DFT results

Compound  Symmetry  System  Functional  Computed energy band gap [eV]  experimental value
tetragonal InNi2Al  P4/mmm  -  LDA  0.0  -
monoclinic Na5LiFe2(CO3)2(PO4)2  Pm  -  HSE06  4.0  -
YSc2Ga3N6  P-3m1  -  rMS-RPBEl  0.6  -
tetragonal Cu2ZnTiS4  I-4  -  HSE06  1.8  -
hexagonal AlB2  P6/mmm  same cell size and shape as MgB2  r2SCAN  0.0  -
rhombohedral Rb2K2ZnP2  R-3m  -  HSE06  1.5  -
cubic P  Pm-3m  under 10 GPa  SCAN+rVV10  0.0  P (Cmce) at ambient pressure: band gap = 0.32 eV (absorption edge from polarised infrared reflection)
trigonal CsScGeBr6  P312  under 4 GPa  DSH  4.3  -